dielectric-dependent PBE0 predicts that a-Sr<sub>0.9</sub>Al<sub>0.1</sub>O<sub>1.05</sub> on GaN (remark: a learned potential made the glass) has a computed band gap of the dielectric of 4.511 eV.

r²SCAN+U predicts that V4O3F5 (Cm) has an electron effective mass m* along a direction tilted 4° from the reciprocal axis a* of 0.80 mₑ, an electron effective mass m<sub>e</sub>* at 4° from c of 4.4 mₑ and an electron effective mass along b of 8.2 mₑ.

DFT-r2SCAN predicts that a Sn contact on InP (110) has an interfacial energy γ of 0.44 J/m2.

DFT-r2SCAN gives Al<sub>2</sub>MnNiPt<sub>2</sub>Ti<sub>2</sub> (P-4m2, tetragonal) a second-order elastic constant C<sub>11</sub> of 326 GPa, a second-order elastic constant C<sub>12</sub> of 114 GPa, a second-order elastic constant C<sub>13</sub> of 165 GPa, a second-order elastic constant C<sub>33</sub> of 271 GPa, a second-order elastic constant C<sub>44</sub> of 108 GPa and a second-order elastic constant C<sub>66</sub> of 57.6 GPa.

r²SCAN+D3(BJ) gives C<sub>6</sub>H<sub>8</sub>N<sub>2</sub>O<sub>4</sub>S (P2<sub>1</sub>/m, monoclinic) (remark: doubtful) a direction-averaged hole mass m<sub>h</sub> (harmonic mean) of 7.034 mₑ.

DFT-r2SCAN predicts that AlScY<sub>2</sub> (Imm2, orthorhombic) has a free-carrier plasma energy without interband screening of 2.84 eV, a lowest principal unscreened plasma frequency of 2.34 eV, an energy of the lowest plasmon mode of 12.96 eV, a solar absorptance of an opaque sample of 44 %, a visible transmittance T<sub>vis</sub> at a film thickness of 10 nm of 25 % and a bandwidth of hyperbolic dispersion of 0.00 eV.

Tersoff (force field) predicts that hexagonal-diamond Ge (P63/mmc) (remark: without LO-TO splitting) has a highest optical phonon frequency at Γ of 330 cm^-1. Measurements on it find a highest zone-centre phonon of 299 cm⁻¹ (4-layer polytype, powder, Raman).

DFT-r2SCAN predicts that CeGeTi (P4/nmm, tetragonal) has an average net Bader charge per Ce atom of 1.12 e, an average net Bader charge per Ti atom of 0.89 e and an average net Bader charge per Ge atom of -2.01 e.